Formula; Symmetry; System; Method; Result; experimental value
Tl2NiCrF6; I4/mmm; -; HSE; theoretical electronic band gap 2.41 eV; -
CdZn3S3Te; P3m1; -; GGA-PBEsol; lowest optical phonon frequency at Γ (imaginary shown as negative) 37.32 cm-1; -
Sc3SbO7; C222_1; -; r²SCAN; "per-atom electron population of the occupied Sc(3d) states 1.1; centre of gravity of the occupied Sc 3d states with respect to the top of the valence band -2.58 eV; per-atom electron population of the occupied Sb(5s) states 0.6; centre of gravity of the occupied Sb 5s states with respect to the top of the valence band -8.24 eV; per-atom electron population of the occupied Sb(5p) states 1.0; centre of gravity of the occupied Sb 5p states with respect to the top of the valence band -5.09 eV"; -
Zn2MgK3Sb3O12; C2; -; GGA-PBEsol; avg. NN distance at the Sb site (4 neighbors) 1.896 Å; -
CuCo3Zr8; C222; -; r²SCAN; "magnetic polarization J 0.060 T; P(EF) -9 %"; -
Sr3Sn5; Cmcm; -; r²SCAN; "plasma frequency ωp 2.73 eV; Fermi velocity vF (rms) 4.69 ×10⁵ m/s; figure of merit ρ0λ 32.9 ×10⁻¹⁶ Ω m²; min. plasma freq. 2.29 eV; largest intraband plasma frequency 2.97 eV; ρλ product along the best axis 28.5 ×10⁻¹⁶ Ω m²"; -
InCsCl3; Fm-3m; -; SCAN+rVV10; volume 32.4 Å3/atom; -
Zn2Ni2Ge; P-3m1; -; HSE; lowest optical phonon frequency at Γ (imaginary shown as negative) 124.7 cm-1; -
cubic vacancy-ordered double perovskite Rb2TeI6; -; hole carriers; HSE06 with spin–orbit coupling; "thermopower at 600 K for a doping level of 1e+18 cm⁻³ 711 uV/K; thermopower at 600 K for a doping level of 1e+19 cm⁻³ 513 uV/K; thermopower at 600 K for a doping level of 1e+20 cm⁻³ 315 uV/K; thermopower at 600 K for a doping level of 1e+21 cm⁻³ 121 uV/K"; -
Mn3Ir; P4/mmm; -; r²SCAN; "plasma frequency ωp 4.24 eV; Fermi velocity vF (rms) 5.07 ×10⁵ m/s; figure of merit ρ0λ 14.3 ×10⁻¹⁶ Ω m²; min. plasma freq. 3.44 eV; largest intraband plasma frequency 5.50 eV; ρλ product along the best axis 8.89 ×10⁻¹⁶ Ω m²"; -
Cs3Nb2Cl9; P63/mmc; -; r²SCAN+rVV10; "rms atomic displacement of cesium per Cartesian direction at 0 K 0.050 Å; rms atomic displacement of niobium per Cartesian direction at 0 K 0.040 Å; rms atomic displacement of chlorine per Cartesian direction at 0 K 0.062 Å"; -
BaCdO2; Pnma; -; r²SCAN; volume 16.9 Å3/atom; volume 16.86 Å³/atom (diffraction)